Experimental results

composition & method & unit-cell volume [Å³] \\
\hline
LuTl3 (Pm-3m, Z = 1) & experiment & 99.77 \\
Cu6SnWS8 (F-43m, 64 atoms per cell, polycrystal, micro X-ray diffraction) & experiment & 1266 \\